crystal  symmetry  expt.  theory  result
CsCl-type TlI  -  TlI (Cmcm): band gap = 2.8 eV  DFT-HSE06  calculated minimum direct energy gap 2.57 eV; calculated E_g (with SOC) 1.27 eV
AgCd2InS4  Pmn21  -  DFT-HSE06  calculated minimum direct energy gap 1.89 eV
C₁₄H₁₃O₅P  P1̄  -  DFT-HSE06  calculated minimum direct energy gap 3.74 eV; calculated E_g (with SOC) 3.73 eV
C₁₄H₂₆N₂O₁₂Zn  P1̄  -  DFT-HSE06  calculated minimum direct energy gap 4.25 eV; calculated E_g (with SOC) 4.21 eV
zinc-blende AlAs  F-43m  smallest direct gap = 3.03 eV (zincblende, 300 K, excitonic gap, high impurity content, photoluminescence), band gap = 2.1 eV (zinc blende, photoresponse of surface barrier contact)  DFT-HSE06  calculated minimum direct energy gap 2.87 eV; calculated E_g (with SOC) 2.00 eV
C₁₀H₁₂CdO₈  C2/c  -  DFT-HSE06  calculated minimum direct energy gap 4.56 eV; calculated E_g (with SOC) 4.56 eV
YScCr₂O₈  F222  -  DFT-HSE06  calculated minimum direct energy gap 2.18 eV
AgClF₂  P1̄  -  r2SCAN+rVV10  calculated minimum direct energy gap 0.86 eV
Mn₆GePo₄  I4/mmm  -  DFT-HSE06  calculated minimum direct energy gap 1.19 eV
Ba₈Sb₄OF₂  I4/mmm  -  DFT-HSE06  calculated minimum direct energy gap 1.13 eV; calculated E_g (with SOC) 0.92 eV; calculated minimum direct band gap with spin-orbit coupling 0.92 eV
Fr₃Pu₂Cl₈  P1̄  -  r2SCAN+U  calculated minimum direct energy gap 0.27 eV; calculated E_g (with SOC) 0.25 eV
Rb₃SbSe₃  P2₁3  -  DFT-HSE06  calculated minimum direct energy gap 3.17 eV; calculated E_g (with SOC) 3.04 eV; calculated minimum direct band gap with spin-orbit coupling 3.06 eV